Compound; Symmetry; Case; Theory; Remark; Volume [Å³ per atom]; measured
V4CrFe; P4/mmm; -; HSE06; -; 12.1; -
Na6VH8; Fm-3m; -; r²SCAN; -; 13.5; -
SrTiO3; P21/m; -; HSE06; -; 16.4; SrTiO3 (Pm-3m): volume = 11.85 Å³/atom (diffraction)
HfVNi2Ge2; Pmm2; (1,1) superlattice; PBEsol; -; 13.9; -
Mn6NiBi2; P-62m; -; HSE06; "not the ground state; doubtful: it relaxed to a cell whose proportions differ from the given one's by over 8%"; 20.8; -
ordered YCuSn0.5Ge0.5; P3m1; -; r²SCAN; -; 20.2; -
Ge2SiS4; P2_1/c; -; r2SCAN+rVV10; -; 23.3; -
CsSrUBr6; P-31c; -; r2SCAN+U; -; 45.7; -
Na7O2I3; Cmmm; -; r2SCAN+rVV10; -; 23.2; -
CdCr2VO6; R3; 38% unlike-species pairs, R3 ordering; PBEsol; -; 10.2; -
RbLuMnTe3; Cmcm; -; r2SCAN+rVV10; -; 33.3; -
CsLaIn2I6; R3; +0.8% biaxial strain parallel to (0001); PBEsol; -; 48.5; -
Ca3GeO5; P-43m; -; BLYP; -; 15.1; -
Ag3PS4; Pmn2_1; -; r²SCAN; -; 21.5; volume = 21.32 Å³/atom (diffraction)
MgPb2Sn2Te5; Imm2; -; r²SCAN; -; 32.3; -
ordered In0.25Ga0.5Al0.25P; Cm; -; r²SCAN; -; 21.6; -
YFeO2(AsO4); P-1; -; r2SCAN+U+rVV10; -; 11.2; -
SrVSi2O7; Cmcm; -; r2SCAN+U; -; 12.4; volume = 12.52 Å³/atom (diffraction)
Ga5As3Sb2; R3m; -; PET-MAD-S 1.6+D3(BJ) (machine-learned potential); -; 24.8; -
Pb3Ge5; Amm2; +1.5% biaxial strain parallel to (010); PBEsol; -; 29.6; -
Rb3Pm2HoSe6; C2/m; -; r2SCAN+rVV10; -; 31.1; -
Cr7IrN16; Amm2; -; r²SCAN; -; 8.4; -
BaSiF6; Fm-3m; +3% biaxial strain parallel to (001); PBEsol; -; 20.5; unstrained BaSiF6 (R-3m): volume = 13.08 Å³/atom (diffraction)
ZnBe31O32; I-4m2; -; r²SCAN; -; 7.0; -